Simulation summary

[r2SCAN] ScZr6N8 (Fm-3m, cubic): atomic volume = 12.5 Å^3/atom
[r2SCAN] gallium β-alumina (GaAl11O17): atomic volume = 10.6 Å^3/atom
[PBEsol] Hf5ZrO2 (C2): atomic volume = 16.8 Å^3/atom
[r2SCAN] ZnMn4N5 (I4/m, tetragonal): atomic volume = 9.2 Å^3/atom
[r2SCAN+U] Ca2CuIrO6 (C2/m, monoclinic): atomic volume = 11.8 Å^3/atom
[r2SCAN+SOC] Ti4HfC4 (I4/m, tetragonal): atomic volume = 11.8 Å^3/atom
[PBEsol] KNaMg2P2 (P4mm, tetragonal): atomic volume = 22.9 Å^3/atom
[LDA] Ca2Cu (I4/mmm, tetragonal): atomic volume = 25.5 Å^3/atom
[r2SCAN+rVV10] Rb2AuInI6 (P1, triclinic): atomic volume = 43.7 Å^3/atom
[r2SCAN] YSi0.75Co0.25 (Cmcm), random alloy: atomic volume = 21.8 Å^3/atom
[revPBE] Cs3Nb2AsSe11 (Cc, monoclinic): atomic volume = 38.4 Å^3/atom [expt.: volume = 31.08 Å³/atom (diffraction)]
[r2SCAN] Mg3Ag4Ga2 (C2/m, monoclinic): atomic volume = 17.9 Å^3/atom
[HSE06] In2Al5P5Sb2 (R3m, rhombohedral): atomic volume = 24.3 Å^3/atom
[r2SCAN] LiBe4BN4 (Pmmn, orthorhombic): atomic volume = 6.7 Å^3/atom
[r2SCAN] Ti4Al2CO (P-3m1): atomic volume = 13.4 Å^3/atom
[MACE-MPA-0 (machine-learned potential)] V2CuGa (Ama2, orthorhombic): atomic volume = 13.4 Å^3/atom